1. La₂Si₄CN₆ (space group No. 62), holes: HSE06 + spin-orbit coupling maximum power factor per unit relaxation time (PF/τ) at room temperature 4.5 ×10¹⁰ W/(m K² s), maximum power factor per unit relaxation time (PF/τ) at 600 K 8.5 ×10¹⁰ W/(m K² s), maximum power factor per unit relaxation time (PF/τ) at 900 K 11 ×10¹⁰ W/(m K² s)
2. alpha-RbN3 (space group I4/mcm): DFT (PBEsol) lowest zone-centre optic mode frequency (negative when imaginary) 69.54 cm⁻¹, mean clamped-ion dielectric constant 2.598, mean long-wavelength refractive index 1.612, optical anisotropy Δn (ne − no) -0.212
3. Sc₄MnGe₈ (space group No. 25): r2SCAN meta-GGA DOS(EF) 0.41 per eV per atom
4. ScAlTe₃ (space group No. 40): r2SCAN+rVV10 occupied Te 5p band center relative to the valence band maximum -2.35 eV
5. V₃O₄F₂ (space group No. 31): PBEsol+U largest longitudinal piezoelectric stress constant 0.12 C m⁻², maximum longitudinal piezoelectric strain coefficient 1.4 pC/N, largest shear piezoelectric modulus d 3.1 pC/N, magnitude of dh 0.3 pC/N, maximum longitudinal piezoelectric voltage coefficient 6.0 mV m/N, maximum thickness-mode electromechanical coupling coefficient k_t² 0.0 %
6. ThPoSe (space group No. 62): r2SCAN+rVV10 energy above hull (E_hull) 0.0 meV atom⁻¹, cohesive energy 5.47 eV per atom, density ρ 9.87 g/cc, ΔEf with SOC -1.571 eV per atom
7. KCuTiSe₃ (space group No. 11): r2SCAN meta-GGA B0 37 GPa
8. L10 MnPd (space group No. 123), +2% [001] uniaxial strain: HSE06 hybrid DFT average volume per atom 15.6 Å³ per atom; vs experiment: unstrained MnPd (P4/mmm): volume 14.84 Å³/atom (diffraction)
9. Y₂AgIn₈ (space group No. 123): r2SCAN meta-GGA width of the hyperbolic region 0.00 eV, absorptive part ε2 of the interband dielectric function averaged from 800 to 2500 nm 52
10. BaMg₃(CO₃)₄ (space group No. 155), self-trapped hole (STH): r2SCAN meta-GGA trapping energy E_trap 1.21 eV, level position above the VBM 2.68 eV, strain energy of the distorted lattice 1.47 eV
11. BaInO₃ (space group No. 221): r2SCAN meta-GGA calculated energy gap Eg in the insulating spin channel 3.76 eV
12. dibarium silicide (Ba₂Si) (space group No. 62), (101) surface, Ba-terminated, with BaSi beneath, from the bulk band edges: r2SCAN meta-GGA surface ionization potential 1.87 eV